Computed values

Eu2CuBe3Ge4 [P-4m2] was studied in r2SCAN, where its ΔHf equals -0.39 eV/atom. Within r2SCAN, RhAgS2 [R3m, #160] is found to have a ΔHf of -0.43 eV/atom. Hf3Lu2Ba3O12 [R3, #146] was studied in HSE06, where its ΔHf equals -3.44 eV/atom. TiVN2 [R-3m] (no spin) was studied in r2SCAN, where its ΔHf equals -1.56 eV/atom. Within r2SCAN, AlPtSe [P21/c, #14] is found to have a ΔHf of -0.77 eV/atom. Within r2SCAN, Ca2P2S6 [P21/c, #14] is found to have a ΔHf of -1.25 eV/atom. Within HSE06+D3, UB2O6 [C2/c] is found to have a ΔHf of -2.83 eV/atom. In experiments on UB2O6 (C2/c), the formation enthalpy is -2.928 eV/atom (298.15 K, reaction calorimetry). Within PBE, MgCuCsF6 [Imma, #74] is found to have a ΔHf of -2.47 eV/atom. Within r2SCAN+U, TiVF6 [Fm-3m] is found to have a ΔHf of -3.44 eV/atom. Within r2SCAN+rVV10, BiBa2At [P63/mmc, #194] is found to have a ΔHf of -1.48 eV/atom. Within r2SCAN+rVV10, CsBr2F [P4/mmm, #123] is found to have a ΔHf of -1.51 eV/atom. Ba2TeBrCl2 [I4/mmm, #139] was studied in r2SCAN, where its ΔHf equals -2.42 eV/atom.